Sc5InGa3 (No. 193); r2SCAN; states at the Fermi level per eV per atom of its element (Sc 3d) 1.01; states at the Fermi level per eV per atom of its element (In 5s) 0.053; states at the Fermi level per eV per atom of its element (In 5p) 0.15; states at the Fermi level per eV per atom of its element (Ga 4s) 0.014; states at the Fermi level per eV per atom of its element (Ga 4p) 0.26
SrNi2Si (No. 194); r2SCAN+rVV10; magnetic moment 0.0 μB per atom
LiMn3Cl8 (No. 12); r2SCAN+U+rVV10; formation energy -1.6 eV per atom
C14H17NO2 (P21); r2SCAN+rVV10; electron density of states mass 9.1 m_e; effective density of conduction states at 300 K 6.9e+20 per cm³; distance to the next conduction band 0.00 eV; hole mass 8.3 m_e; hole density of states mass 6.8 m_e; effective density of valence states at 300 K 4.5e+20 per cm³
CaHf4S8 (No. 166); r2SCAN; mean Bader charge (Ca) 1.53 e; mean Bader charge (Hf) 2.12 e; mean Bader charge (S) -1.25 e
C6H5K2NaO7 (P-1), (001) surface, ending in H over O, from the bulk band edges; HSE06; surface electron affinity 0.0 eV
Zr4TiZn (No. 65); r2SCAN; mean Bader basin volume (Zr) 20.7 Å³; mean Bader basin volume (Ti) 18.5 Å³; mean Bader basin volume (Zn) 22.9 Å³
LaNi4B (No. 191); r2SCAN; field gradient Vzz (B) -0.39 ×10²¹ V/m²; field gradient's asymmetry (B) 0.00; quadrupole coupling size (B) 0.385 MHz; highest NQR line (B) 0.192 MHz
BaZn2In2 (No. 139); r2SCAN; nearest neighbours (Zn–Zn) 2.56 Å; nearest neighbours (Zn–In) 2.85 Å; nearest neighbours (Ba–Zn) 3.52 Å
EuGaSn (No. 194); r2SCAN; bulk modulus 46 GPa
SnBr2 (C2/m), at 2 GPa; r2SCAN+rVV10; calculated smallest direct gap 2.075 eV; vs measured: SnBr2 (Pnma) at ambient pressure: band gap 3.4 eV (powder, 300 K, diffuse reflectance)
ScRh2Cu (P4/mmm); r2SCAN+rVV10; density of states within about 0.2 eV of the Fermi level 1.165 states/eV per atom; mean Fermi velocity 2.928 10⁵ m/s